Simulation summary

| formula | space group | case | measured | method | theoretical band gap [eV] |
|---|---|---|---|---|---|
| chalcopyrite CdGeAs₂ | I4̄2d | - | band gap 0.57 eV | LDA | 0.00 |
| Cs₂O | Pnnm | - | Cs2O (R-3m): band gap 2.1 eV (n-type, approximate) | HSE06 | 2.37 |
| RaTl₂Bi₂Se₂ | R3̄m | - | - | r²SCAN+rVV10 | 0.00 |
| Na₅SbO₅ | C2/m | - | - | HSE06 | 3.50 |
| cotunnite-type SnCl₂ | - | - | band gap 3.9 eV | HSE06 | 3.94 |
| CaNiCl3 | Pm-3m | - | - | PBE | 0.00 |
| Y7In3C2 | Cmmm | - | - | r²SCAN | 0.00 |
| Ba(IO₃)₂ | Fdd2 | - | - | PBE | 3.97 |
| Rb2CaS2 | Ibam | - | - | HSE06 | 3.51 |
| B32 LiAl | - | under 10 GPa pressure | LiAl (NaTl type, Fd-3m) at ambient pressure: band gap 0 eV (metallic, no gap) | revPBE | 0.00 |
| As₂SiMoO₈ | Pm | - | - | RPBE | 1.61 |
| CsNaCu₂Se₂ | P3̄m1 | - | - | HSE06 | 1.28 |